Simulation summary

| formula | space group | case | functional | remark | top zone-centre optical mode [cm^-1] | observed |
|---|---|---|---|---|---|---|
| Ag<sub>2</sub>CoF<sub>7</sub>Ga weberite | - | - | r2SCAN+U | has imaginary modes; without LO-TO splitting | 585 | - |
| CRu<sub>3</sub>Zr | Pm-3m, no. 221 | - | r2SCAN | without LO-TO splitting | 504 | - |
| ordered Ga<sub>0.5</sub>Al<sub>0.5</sub>O | R-3m, no. 166 | - | HSE06 | without LO-TO splitting | 731 | - |
| CuHf<sub>2</sub>Ru | Fm-3m, no. 225 | uniaxial [110] strain of -0.8% | PBEsol | without LO-TO splitting | 165 | - |
| Hg<sub>4</sub>MgSTe<sub>4</sub> | I-4m2, no. 119 | - | r2SCAN | without LO-TO splitting | 270 | - |
| Ca<sub>11</sub>Fe<sub>2</sub>N<sub>10</sub> | Cm, no. 8 | - | r2SCAN | without LO-TO splitting | 821 | - |
| Ge<sub>4</sub>Ni<sub>4</sub>Pt<sub>3</sub> | P3m1, no. 156 | - | MACE-MPA-0 (machine-learned potential) | without LO-TO splitting | 270 | - |
| Tl2MgSiS4 | I-42m | - | AM05 | without LO-TO splitting | 501 | - |
| dilithium hexafluorozirconate (Li<sub>2</sub>ZrF<sub>6</sub>) | P-31m, no. 162 | - | r2SCAN | without LO-TO splitting | 579 | - |
| CsHSn | Ama2, no. 40 | +2.25% shear, axes [010] and [100] | r2SCAN | without LO-TO splitting | 1568 | - |
| bismuthyl iodate (BiO(IO<sub>3</sub>)) | Pca2<sub>1</sub>, no. 29 | - | r2SCAN+rVV10 | without LO-TO splitting | 779 | - |
| GePd<sub>3</sub>RuSi<sub>3</sub> | R3, no. 146 | - | MACE-MPA-0 (machine-learned potential) | without LO-TO splitting | 279 | - |
| IrMnNiV | Pmmm, no. 47 | - | PBEsol | doubtful; without LO-TO splitting | 267 | - |
| C<sub>8</sub>H<sub>6</sub>F<sub>3</sub>NO | P-1, no. 2 | - | rVV10 | without LO-TO splitting | 3338 | - |
| AlV<sub>3</sub> | P4/mmm, no. 123 | ε<sub>biax</sub> = -0.8% in the (100) plane | HSE06 | without LO-TO splitting | 342 | - |
| Hg3ZnSe4 | R3m | +2% biaxial strain in the (11-20) plane | r2SCAN | without LO-TO splitting | 206 | - |
| Br<sub>5</sub>ClCs<sub>2</sub>Pb | I4mm, no. 107 | - | AM05 | without LO-TO splitting | 235 | - |
| Cl<sub>4</sub>PbRb<sub>2</sub> | C2/m, no. 12 | - | PET-OMat-S (machine-learned potential) | doubtful: it relaxed to a cell whose proportions differ from the given one's by over 8%; without LO-TO splitting | 202 | - |
| LuCuCoP2 | I-4m2 | - | PBEsol | without LO-TO splitting | 439 | - |
| F<sub>4</sub>O<sub>5</sub>Sr<sub>3</sub>Ti<sub>2</sub> | I4/mmm, no. 139 | - | r2SCAN | has imaginary modes; without LO-TO splitting | 770 | - |
| S<sub>2</sub>SeTe<sub>3</sub>Zn<sub>6</sub> | Cm, no. 8 | - | r2SCAN | without LO-TO splitting | 303 | - |
| spinel cobalt manganite | - | - | r2SCAN+U | without LO-TO splitting | 659 | - |
| CdScSe<sub>2</sub> | R-3m, no. 166 | - | HISS | without LO-TO splitting | 282 | - |
| strontium dioxide (SrO<sub>2</sub>) | Cmcm, no. 63 | uniaxial [100] strain of -1% | r2SCAN+D4 | without LO-TO splitting | 886 | unstrained SrO2 (I4/mmm): highest zone-centre phonon 865 cm⁻¹ (powder, Raman) |